First-principles data

Task: estimate the r2SCAN result for omega-Fe (space group P6/mmm).
Answer: Drude plasma energy ħΩ_p 6.75 eV, rms band velocity at the Fermi level 5.67 ×10⁵ m/s, product of resistivity and mean free path 7.61 ×10⁻¹⁶ Ω m², smallest intraband plasma frequency 6.35 eV, maximum plasma energy ħω_p 7.48 eV and ρλ along the most favorable axis 6.31 ×10⁻¹⁶ Ω m²
As measured, Fe (Im-3m) has a plasma energy of 4.09 eV (by Drude fit to optical constants).

Q: What does r2SCAN give for MoFe4Ni15 (space group P4/mmm, #123)?
A: The V/N is 11.0 Å3/atom.

Q: What does strained cells' levels (r2SCAN, without spin-orbit coupling) give for KGaSb4 (space group Pnma) (temperature: 600, bands: hse06, carriers: holes, doping: 19)?
A: The deformation potential E_def of the valence band is 2.5 eV.

Task: estimate the r2SCAN+rVV10 result for Si2Sb2Te (space group P-6m2, #187).
Answer: heat of formation 0.22 eV atom⁻¹

Q: What does EAM (force field) give for Zr8Co3Cu (space group C222, #21) (+0.5% biaxial strain in the (010) plane)?
A: The E(ε) − E(0) is 0.552 meV/atom and the average of the two in-plane principal stresses (tension taken as positive) is 0.968 GPa.

Q: What does r2SCAN + spin-orbit coupling give for holes in Fe2TiSi (space group Fm-3m) (remark: The undoped crystal's own electrons and holes change the coefficient by 10 μV/K or more up to 10¹⁸ per cm³ at 600 K and up to 10¹⁹ at 900 K, and the second set's often at heavier doping and lower temperature too. Those values hang on the gap, and on giving electrons and holes the same relaxation time)?
A: The Seebeck coefficient at 300 K and a carrier concentration of 1e+18 cm⁻³ is 511 μV K⁻¹, the Seebeck coefficient at 300 K and a carrier concentration of 1e+19 cm⁻³ is 317 μV K⁻¹, the Seebeck coefficient at 300 K and a carrier concentration of 1e+20 cm⁻³ is 144 μV K⁻¹ and the Seebeck coefficient at 300 K and a carrier concentration of 1e+21 cm⁻³ is 48 μV K⁻¹.

Task: estimate the r2SCAN result for YPd9Ga2 (space group P4/mmm).
Answer: resistivity–mean free path product along the worst axis 19.7 ×10⁻¹⁶ Ω m²

Q: What does r2SCAN+rVV10 give for RbTl2HoCl6 (space group R3, #146)?
A: The DOS effective mass md* of the conduction band is 2.8 m₀, the NC (300 K) is 1.2e+20 cm^-3, the energy difference between the first and second conduction bands is 0.26 eV, the hole effective mass is 3.9 m₀, the mh* (DOS) is 3.7 m₀ and the valence band effective density of states Nv at 300 K is 1.8e+20 cm^-3.

Task: estimate the r2SCAN result for Mo3Rh5 (space group Amm2).
Answer: elastic constant C44 138 GPa, elastic constant C55 139 GPa and elastic constant C66 133 GPa

Q: What does r2SCAN give for Ba2CrN3 (space group P-1, #2)?
A: The hole effective mass at 20 degrees from the direction perpendicular to the ab plane is 2.8 m₀, the hole effective mass at 28° from the a* axis is 10 m₀ and the effective mass of holes at 17° to the b-axis is 20 m₀.

Task: estimate the HSE06 + spin-orbit coupling result for n-type carriers in Ba3SiO (space group Imma, #74).
Answer: maximum power factor per unit relaxation time (PF/τ) for Seebeck magnitudes ≥ 100 μV/K at 300 K 4.5 ×10¹⁰ W/(m K² s) and maximum power factor per unit relaxation time (PF/τ) for Seebeck magnitudes ≥ 100 μV/K at 900 K 29 ×10¹⁰ W/(m K² s)

Task: estimate the HSE06 result for C10H10Br2N2O3 (space group P-1, #2).
Answer: theoretical minimum direct energy gap 4.29 eV and theoretical energy gap including spin-orbit interaction 4.13 eV